Simulation summary

PBEsol+DMFT run on Sc2FePt (110) (P4/mmm, no. 123), film thickness 11.2 Å finished: Sommerfeld coefficient γ = 43.16 mJ/(mol K²)
PBEsol+DMFT run on Hf3Ti3CoSeS (P-6, no. 174), +1.6% (0001) biaxial strain finished: Sommerfeld coefficient γ = 16.011 mJ/(mol K²)
PBEsol+DMFT run on BaRhZn2 (11-20) (R3m, no. 160), film thickness 4.4 Å finished: Sommerfeld coefficient γ = 4.036 mJ/(mol K²)
PBEsol+DMFT run on NiTaF6 (Fm-3m, no. 225) finished: Sommerfeld coefficient γ = 84.48 mJ/(mol K²)
PBEsol+DMFT run on La6Co2N (110) (C2/m, no. 12), film thickness 3.7 Å finished: Sommerfeld coefficient γ = 23.013 mJ/(mol K²)
PBEsol+DMFT run on Ta2MoSi2C5 (P3m1, no. 156) finished: Sommerfeld coefficient γ = 12.72 mJ/(mol K²)
PBEsol+DMFT run on VNiSb (Pnma, no. 62), lattice fixed to that of VNiAs finished: Sommerfeld coefficient γ = 6.360 mJ/(mol K²)
PBEsol+DMFT run on TiTa2Mo (F-43m) finished: Sommerfeld coefficient γ = 14.736 mJ/(mol K²)
PBEsol+DMFT run on PtPd2In (P4/mmm, no. 123) finished: Sommerfeld coefficient γ = 5.564 mJ/(mol K²)
PBEsol+DMFT run on V3CoN2 (P63/mmc, no. 194) finished: Sommerfeld coefficient γ = 20.952 mJ/(mol K²)
PBEsol+DMFT run on HfRu2Si2 (I4/mmm, no. 139) finished: Sommerfeld coefficient γ = 3.765 mJ/(mol K²)
PBEsol+DMFT run on TiFeRhGe (F-43m, no. 216), lattice fixed to that of MnFeRhGe finished: Sommerfeld coefficient γ = 21.492 mJ/(mol K²)
PBEsol+DMFT run on TiZn2Sb (I-4m2) finished: Sommerfeld coefficient γ = 5.544 mJ/(mol K²)
PBEsol+DMFT run on Ni7Ge (P-6m2, no. 187), +2.4% (0001) biaxial strain finished: Sommerfeld coefficient γ = 106.80 mJ/(mol K²)
PBEsol+DMFT run on WMoRuCo5 (Amm2, no. 38) finished: Sommerfeld coefficient γ = 25.560 mJ/(mol K²)
PBEsol+DMFT run on Fe6ScAlN (P4mm), 1 + 1 superlattice finished: Sommerfeld coefficient γ = 164.43 mJ/(mol K²)
PBEsol+DMFT run on Ruddlesden-Popper Sr2MoO4 finished: Sommerfeld coefficient γ = 12.467 mJ/(mol K²) [expt.: Sommerfeld coefficient 11.97 mJ/(mol K²) (below 10 K, by heat-pulse calorimetry, on a polycrystal)]
PBEsol+DMFT run on W2VSnSe8 (P3m1, no. 156), lattice fixed to that of W2VSnS8 finished: Sommerfeld coefficient γ = 19.92 mJ/(mol K²)
PBEsol+DMFT run on ordered Hf0.5Zr0.5RuP (P-4m2, no. 115) finished: Sommerfeld coefficient γ = 8.049 mJ/(mol K²)
PBEsol+DMFT run on Ti4TaSi5 (P4/mmm, no. 123) finished: Sommerfeld coefficient γ = 16.12 mJ/(mol K²)
PBEsol+DMFT run on Ta3Ir2PdGaIn2 (Amm2) finished: Sommerfeld coefficient γ = 9.225 mJ/(mol K²)
PBEsol+DMFT run on ScNi2Al2 (100) (P4/nmm, no. 129), film thickness 3.8 Å finished: Sommerfeld coefficient γ = 6.815 mJ/(mol K²)
PBEsol+DMFT run on ordered FeIn0.125Ga0.125Al0.75 (Fmmm, no. 69) finished: Sommerfeld coefficient γ = 12.926 mJ/(mol K²)
PBEsol+DMFT run on VRe (P21/m, no. 11) finished: Sommerfeld coefficient γ = 3.012 mJ/(mol K²)
PBEsol+DMFT run on Ni2Co3Ga (Cmmm, no. 65) finished: Sommerfeld coefficient γ = 85.32 mJ/(mol K²)
PBEsol+DMFT run on Co4Al3Ge (Pmmm, no. 47), uniaxially strained by -3% along [001], zero transverse strain finished: Sommerfeld coefficient γ = 22.560 mJ/(mol K²)
PBEsol+DMFT run on Fe3Co5Pt (Imm2, no. 44) finished: Sommerfeld coefficient γ = 122.13 mJ/(mol K²)
PBEsol+DMFT run on Ti6CuNi (P4/mmm) finished: Sommerfeld coefficient γ = 23.960 mJ/(mol K²)
PBEsol+DMFT run on rock-salt chromium monocarbide (CrC), -1.6% (110) biaxial strain finished: Sommerfeld coefficient γ = 9.584 mJ/(mol K²)
PBEsol+DMFT run on Y2FeC2 (010) (C2/m, no. 12), film thickness 10.0 Å finished: Sommerfeld coefficient γ = 34.115 mJ/(mol K²)
PBEsol+DMFT run on Z-phase TaCrN (P4/nmm, no. 129) finished: Sommerfeld coefficient γ = 2.904 mJ/(mol K²)
PBEsol+DMFT run on Zr3NbSe8 (R-3m, no. 166) finished: Sommerfeld coefficient γ = 12.94 mJ/(mol K²)